Simulation summary

Within r²SCAN, CuAu-ordered AlGaAs₂ in P4̄m2, No. 115 is found to have an electron Frohlich coupling of 0.134, an electron polaron binding of 5.4 meV, an electron polaron mass of 0.17 m_e, a hole Frohlich coupling of 0.224, a hole polaron binding of 9.0 meV and a mean longitudinal polar phonon of 40 meV.

Within r²SCAN, Ga₂ZnSiAs₄ in I4̄, No. 82 is found to have a bulk modulus of 75 GPa.

Within r²SCAN, AlIr₃Ca₂ in R3̄m, No. 166 is found to have a shear modulus of 55.4 GPa, a Young's modulus of 147 GPa, a Poisson ratio of 0.33, a density of 10.6 g/cm³, a hydrostatic bulk modulus of 145 GPa and a universal anisotropy index of 0.31.

Within GGA-PBEsol, Ni₂LaCaSi₄ in Amm2, No. 38 (biaxially strained by +2% in the (100) plane) (remark: without LO-TO splitting) is found to have a highest zone-center phonon frequency of 387 cm-1.

Sr2IrO4 in I4/mmm was studied in r²SCAN, where its shear modulus equals 68 GPa and its Young's modulus equals 178 GPa.

Within GGA-PBEsol, PtSnS₃Se in C2/m, No. 12 is found to have a lowest optical phonon at the zone centre (negative if imaginary) of 67.02 cm⁻¹.

PaCoTe₂ in R3m, No. 160 was studied in r2SCAN+rVV10, where its sizes of spin moments (with spin-orbit coupling, Co) equals 0.57 μB and its sizes of spin moments (with spin-orbit coupling, Pa) equals 0.37 μB.

Mn2CoIn in F-43m was studied in r²SCAN (remark: not the ground state), where its net magnetic moment equals 2.1 μB/atom. In the lab, it shows a saturation moment per atom of 0.475 μB (polycrystal, 5 K, SQUID).

Within r²SCAN, KCdIn6 in P4/mmm is found to have an absorption of a small sphere in water (400 to 700 nm) of 14 μm²/μm³ and an absorption of a small sphere in water (700 to 1350 nm) of 3.2 μm²/μm³.

Within r²SCAN, Mo₁₃V₂ in P1̄, No. 2 is found to have an elastic constant (C44) of 134 GPa, an elastic constant (C55) of 124 GPa, an elastic constant (C66) of 109 GPa, an elastic constant (C14) of -5.0 GPa, an elastic constant (C15) of 35.7 GPa and an elastic constant (C16) of -11.2 GPa.

VFe2Pt9 in P4/mmm was studied in r²SCAN, where its log moment slope with log volume equals 0.41 and its hydrostatic bulk modulus equals 252 GPa.

Hf₂BSe MAX phase (lattice parameters set to Hf₂CSe values) was studied in SCAN+rVV10, where its density of states within about 0.2 eV of the Fermi level equals 0.378 states/eV per atom.

Within r2SCAN+rVV10, VSe₂ in R3m, No. 160 is found to have an exfoliation energy of 21.72 meV/Å².

Within a dielectric-dependent hybrid + SOC, the interface of Na₀.₅K₀.₅NbO₃ with BiScO₃ (substrate: KSbO₃(001)) (remark: this method failed a lab check: barrier for electrons) is found to have an electron barrier from the first layer into the second of 1.232 eV.

ScGe₃Te₆ in P2₁/m, No. 11 was studied in r2SCAN+rVV10, where its field gradient Vzz (Sc) equals 0.85 ×10²¹ V/m², its field gradient's asymmetry (Sc) equals 0.18, its quadrupole coupling size (Sc) equals 4.53 MHz and its highest NQR line (Sc) equals 0.966 MHz.

Fr3Au4 in Cmcm was studied in r²SCAN, where its plasma frequency equals 2.91 eV, its rms Fermi velocity equals 7.84 ×10⁵ m/s, its resistivity times mean free path equals 47.0 ×10⁻¹⁶ Ω m², its lowest plasma frequency equals 1.37 eV, its highest plasma frequency equals 4.27 eV and its resistivity times mean free path along best axis equals 23.4 ×10⁻¹⁶ Ω m².

Within r²SCAN, MgSr₂TeO₆ in C2/m, No. 12 is found to have a static dielectric constant of 14.

V6NiRh5 in Immm was studied in r²SCAN, where its formation energy equals -0.4 eV/atom.

Within r²SCAN, spinel Co₂MgO₄ (temperature: 300) is found to have a lattice thermal conductivity in its best direction at 300 K by the Boltzmann equation in r2SCAN of 64.28 W/(m K), a mean lattice thermal conductivity with one isotope of each element at 300 K by the Boltzmann equation in r2SCAN of 65.04 W/(m K), a share of the heat-carrying phonons' scattering that is by four-phonon collisions at 300 K by the Boltzmann equation in r2SCAN of 2.0 %, a free path beyond which half of the heat is carried at 300 K by the Boltzmann equation in r2SCAN of 199.9 nm, a lattice thermal conductivity along a at 300 K by the Boltzmann equation in r2SCAN of 64.28 W/(m K) and a lattice thermal conductivity along b at 300 K by the Boltzmann equation in r2SCAN of 64.28 W/(m K).

In₂TeSe in P3m1, No. 156 was studied in vdW-DF, where its volume equals 38 Å³/atom.

Within GGA-PBEsol, SrPbNb2O8 in C2/m is found to have a lowest optical phonon at the zone centre (negative if imaginary) of 64.02 cm⁻¹, a mean electronic relative permittivity of 3.777 and a long-wavelength refractive index (mean over directions) of 1.943.

Mn₃LaO₄ in Pm3̄n, No. 223 was studied in SevenNet-0 (machine-learned potential), where its longitudinal speed of sound in a polycrystal equals 4.907 km/s, its transverse speed of sound in a polycrystal equals 2.635 km/s and its elastic Debye temperature equals 366.2 K.

Within r2SCAN+rVV10, Rh(111)/TiAl-terminated Ti₃AlC(111) (antiperovskite type) (remark: this method failed its lab check) is found to have a work of separation of 5.95 J/m², a work of adhesion (at most twice the metal's surface energy) of 5.34 J/m² and a contact angle of 0 degrees.

PuICl6 in C2/m was studied in r2SCAN+rVV10 shifted to the HSE06 gap, where its theoretical onset above band gap equals 0.09 eV, its onset of direct absorption at 10 per μm equals 2.48 eV, its direct absorption at 589 nm equals 3.0 per μm and its efficiency of an ideal solar cell 0.5 μm thick by direct absorption equals 23.8 %.

Bi₃GaHf₂ in P4̄m2, No. 115 was studied in r²SCAN, where its field gradient Vzz (Hf) equals -4.42 ×10²¹ V/m², its field gradient's asymmetry (Hf) equals 0.90, its quadrupole coupling size (Hf) equals 360 MHz, its highest NQR line (Hf) equals 70.4 MHz, its field gradient Vzz (Ga) equals -10.9 ×10²¹ V/m² and its field gradient's asymmetry (Ga) equals 0.00.

Ga₂CuMg₆ in P6̄2m, No. 189 was studied in r²SCAN, where its shear modulus equals 31.3 GPa, its Young's modulus equals 78.6 GPa, its Poisson ratio equals 0.26, its density equals 3.39 g/cm³, its hydrostatic bulk modulus equals 52.9 GPa and its universal anisotropy index equals 0.26.

Within r²SCAN, RhPbRbF₆ in Imma, No. 74 is found to have a theoretical least direct gap of 1.35 eV and a theoretical band gap with spin-orbit coupling of 1.32 eV.

a (311)-oriented PtErSb surface in F4̄3m, No. 216 (terminated by Er over Sb, from the bulk band edges) was studied in HSE06 (remark: 4f levels left out), where its surface ionization energy equals 3.0 eV.

Within MACE-MPA-0 (machine-learned potential), TiTaN in P31m, No. 157 is found to have an elastic constant C44 of 88.61 GPa, a Poisson's ratio (Hill average) of 0.317, a longitudinal speed of sound in a polycrystal of 6.070 km/s, a transverse speed of sound in a polycrystal of 3.143 km/s and an elastic Debye temperature of 446.9 K.

Within r2SCAN+U, Ta₂CrO₆ in P1̄, No. 2 is found to have an electron mass (at 22° from [110]) of 1.3 m_e, an electron mass (at 9° from the normal to the ab plane) of 1.4 m_e and an electron mass (at 17° from [1−10]) of 3.5 m_e.

Within r²SCAN, PtPdRhCr in P4mm, No. 99 is found to have a net magnetic moment of 0.0 μB/atom.

Ti₆N₅ in C2/m, No. 12 was studied in r2SCAN+rVV10, where its bulk modulus equals 253 GPa.